Calculated properties

Q: What does r2SCAN give for alpha-lithium aluminate (space group R-3m, no. 166) (-0.8% equibiaxial strain in (11-20))?
A: The calculated band gap is 7.61 eV.

Q: What does HSE06@PBE give for Al4PAs3 (space group Pmm2, no. 25) (+2.25% equibiaxial strain in (001))?
A: The calculated band gap is 1.88 eV.

Q: What does r2SCAN give for BaHgO2 (space group P63/mmc, no. 194)?
A: The calculated band gap is 2.85 eV.

Q: What does PBE give for GaBAs2 (space group P-4m2, no. 115) (-1.2% equibiaxial strain in (001))?
A: The calculated band gap is 0.28 eV.

Q: What does HSE06@PBE give for γ-tellurium dioxide (+1.5% equibiaxial strain in (001))?
A: The calculated band gap is 4.03 eV.
In the lab, unstrained TeO2 (α, P41212) shows an optical gap of 3.75 eV.

Task: estimate the r2SCAN result for the (11-20) surface of CuPt-ordered In2PAs (space group R3m) (10.6 Å film).
Answer: calculated band gap 1.20 eV

Task: estimate the GW (G₀W₀@PBE) result for HInO2 (space group Pmn21).
Answer: calculated band gap 3.55 eV
In the lab, it shows an optical gap of 3.7 eV (at an unstated temperature, by diffuse reflectance, on a powder).

Task: estimate the DD-r2SCANH with spin-orbit coupling result for Rb2AgTaS4 (space group Fddd, no. 70).
Answer: calculated band gap 4.45 eV